1. TiO2 in I4/mmm: PBEsol (remark: without LO-TO splitting) highest-frequency Γ mode without LO–TO splitting 992 cm^-1; vs experiment: TiO2 (rutile, P42/mnm): highest zone-centre phonon 826 cm⁻¹ (Raman)